Bi2LiKTe4 (R-3m) | HSE06 | calculated bandgap: 1.52 eV
smithsonite (ZnCO3) (R-3c), at 10 GPa | HSE06@PBE | calculated bandgap: 6.04 eV
SnAg2BaS4 (I222), under biaxial strain of -0.5% in the (001) plane | PBE0@PBE | calculated bandgap: 2.08 eV [observed: unstrained SnAg2BaS4 (orthorhombic, I222): band gap 1.77 eV (single crystal)]
GaAc2RbSb2O10 (P4/mmm) | HSE06 | calculated bandgap: 2.62 eV
ordered Sc0.5Ga0.5N (R-3m), under biaxial strain of +1% in the (0001) plane | PBE | calculated bandgap: 1.51 eV
ordered Ga0.75Al0.25P (R3m), at the lattice parameters of Ga3AlAs4 | PBEsol | calculated bandgap: 1.02 eV
orthorhombic OsB2 (Pmmn), +2.4% biaxial strain in the (010) plane, other dimensions held | PBE | calculated bandgap: 0.00 eV [observed: unstrained OsB2 (orthorhombic, Pmmn): band gap 0 eV (metallic, no gap)]
ordered In0.25Ga0.75P (P-4m2), at the lattice parameters of InGa3As4 | LAK | calculated bandgap: 1.06 eV